Computed values

## LiGd2AsS2 (No. 71)
HSE06 results
calculated electronic band gap: 1.33 eV

## ordered Mg0.5Zn0.5In (No. 123)
r2SCAN results
imaginary dielectric function ε2 (interband only) at 3 eV: 5.2
imaginary dielectric function ε2 (interband only) at 5 eV: 1.1

## Mg2HgZnSb4 (Pc), temperature: 600, bands: hse06, carriers: electrons, doping: 19
strained cells' levels (r2SCAN, without spin-orbit coupling) results
deformation potential Ξ of the conduction band: 1.0 eV

## Rb3K3TeS2Se3 (No. 146), under uniaxial strain of +1.5% in the [1-100] direction, other dimensions fixed
HSE06 results
lowest optical phonon frequency at Γ (imaginary shown as negative): 39.42 cm^-1

## Co4Ni (No. 71)
r2SCAN results
saturation magnetisation μ_0M_s: 1.76 T
DOS spin polarization at EF: -70 %
lab value: Ni0.2Co0.8 (alloy, hcp, P63/mmc): saturation magnetisation = 1.635 T

## SnPtS3Se (No. 8), uniaxial [001] strain of +1%
DD-PBE0 results
calculated smallest direct gap: 1.692 eV

## Na2CaMnAl2(PO4)2(OH)2F4 (No. 2)
r2SCAN+U results
electron density-of-states effective mass: 0.51 m₀
conduction-band effective DOS at 300 K: 9e+18 per cm³
energy separation to the next conduction band of the same spin: 0.25 eV
effective mass (holes): 34 m₀
density of states effective mass of holes: 12 m₀
effective density of states in the valence band at 300 K: 1e+21 per cm³

## HoCoNi2Be2 (Cmmm), (221) surface
r2SCAN results
work function Φ: 3.96 eV

## CaScFe2Si2C (Cm)
r2SCAN results
Drude plasma energy ħΩ_p: 2.34 eV
√⟨v_F²⟩: 2.95 ×10⁵ m/s
interconnect figure of merit ρλ: 30.3 ×10⁻¹⁶ Ω m²
lowest Drude plasma frequency: 1.36 eV
Drude plasma energy (maximum over directions): 3.05 eV
ρλ product along the best axis: 18.7 ×10⁻¹⁶ Ω m²

## α-quartz GeO2 (P3121), F on O's site
r2SCAN results
trap level Et − Ev (+/-): 3.30 eV

## As2Te2S (No. 166)
HSE06 results
calculated smallest direct gap: 1.07 eV

## Bi2SbS4Cl (No. 12)
r2SCAN+rVV10 results
energy separation between the two highest valence bands: 1.43 eV

## VRhPdAu (P4mm)
r2SCAN results
absolute value of the spin moment μS at the V site (SOC included): 1.03 μB

## SrCa3Sb4S8F4 (P1)
DD-r2SCANH with spin-orbit coupling results
calculated electronic band gap: 1.73 eV

## HfS2 (No. 87)
r2SCAN results
remark: without LO-TO splitting
top zone-centre optical mode: 400 cm^-1
lab value: HfS2 (1T, P-3m1): highest zone-centre phonon = 340.2 cm⁻¹ (300 K, Raman scattering)

## C11H14OS (No. 2)
r2SCAN+rVV10 results
main component Vzz of the EFG tensor at O: -18.0 ×10²¹ V/m²
electric field gradient asymmetry η at the oxygen nucleus: 0.32
absolute value of the nuclear quadrupole coupling constant of oxygen: 11.2 MHz
highest pure quadrupole resonance frequency of oxygen: 3.29 MHz
main component Vzz of the EFG tensor at S: -22.3 ×10²¹ V/m²
electric field gradient asymmetry η at the sulfur nucleus: 0.79